{"formula": "monoclinic NH4FePO4·H2O", "sg": "Pc", "xc": "r2SCAN+U+rVV10", "mean Bader basin volume V_Bader of N [Å^3]": 16.3, "mean Bader basin volume V_Bader of H [Å^3]": 2.2, "mean Bader basin volume V_Bader of Fe [Å^3]": 9.8, "mean Bader basin volume V_Bader of P [Å^3]": 2.8, "mean Bader basin volume V_Bader of O [Å^3]": 15.2}
{"formula": "orthorhombic InLaO3", "sg": "Pnma", "xc": "r2SCAN", "lattice constant a [angstrom]": 5.950, "cell length b [angstrom]": 8.250, "unit cell dimension c [angstrom]": 5.735, "theoretical density [g/cm^3]": 7.119, "average distance from each atom to its closest neighbor [angstrom]": 2.209, "La–neighbour distance averaged over the 8 closest atoms [angstrom]": 2.630, "lab value": "a = 5.94, b = 8.216, c = 5.723 Å (295 K, diffraction, on the paper's own axes)"}
{"formula": "Ba2OBr2", "sg": "Ibam", "xc": "r2SCAN+rVV10", "ΔE_hull [meV per atom]": 0.0, "E_coh [eV per atom]": 4.80, "theoretical density [g/cm^3]": 4.83}
{"formula": "monoclinic La8PdZn2", "sg": "C2/m", "xc": "r2SCAN", "mean Bader basin volume V_Bader of La [Å^3]": 30.4, "mean Bader basin volume V_Bader of Pd [Å^3]": 33.3, "mean Bader basin volume V_Bader of Zn [Å^3]": 30.9}
{"formula": "Ti3NbZn2", "sg": "P4/mmm", "xc": "r2SCAN", "worst-axis ρ0λ [×10⁻¹⁶ Ω m²]": 43.1}
{"formula": "Ti4WRh3", "sg": "P4/mmm", "xc": "r2SCAN", "elastic stiffness C11 [GPa]": 243, "elastic stiffness C12 [GPa]": 220, "elastic stiffness C13 [GPa]": 141, "elastic stiffness C33 [GPa]": 329, "elastic stiffness C44 [GPa]": 61.4, "elastic stiffness C66 [GPa]": 70.5}
{"formula": "orthorhombic Ca4N2Pd", "sg": "Cmcm", "xc": "r2SCAN with HSE06 band edges", "p-type limit of EF − EV [eV]": 0.55, "n-type pinning energy below the conduction band minimum [eV]": -0.32}
{"formula": "orthorhombic Cs2Ga2P2S9", "sg": "Pmn21", "xc": "r2SCAN+rVV10", "ΔE_hull [meV per atom]": 0.0, "E_coh [eV per atom]": 3.69, "theoretical density [g/cm^3]": 2.93}
{"formula": "Cu12Zn3Ge", "sg": "P4/mmm", "xc": "r2SCAN", "germanium 4p occupation number per atom": 3.5, "occupied Ge 4p band center relative to the Fermi level [eV]": -4.29}
{"formula": "Mo(110) on Nb2O5(111) (B-type pentoxide structure)", "xc": "r2SCAN+rVV10", "metal–substrate distance [angstrom]": 1.34}
{"formula": "Hf2ZrN4", "sg": "Cmcm", "case": "at 300 K", "xc": "r2SCAN", "third- to second-order force ratio F3/F2 in percent at classical thermal displacements": 12, "percentage contribution of four-phonon processes to the scattering of heat-carrying phonons": 10, "100 × κC/(κP + κC)": 4}
{"formula": "rhombohedral C9H12F9OP", "sg": "R3c", "xc": "r2SCAN+rVV10", "mean net atomic charge of C from Bader analysis [e]": 0.39, "mean net atomic charge of H from Bader analysis [e]": 0.08, "mean net atomic charge of P from Bader analysis [e]": 3.19, "mean net atomic charge of O from Bader analysis [e]": -1.53, "mean net atomic charge of F from Bader analysis [e]": -0.68}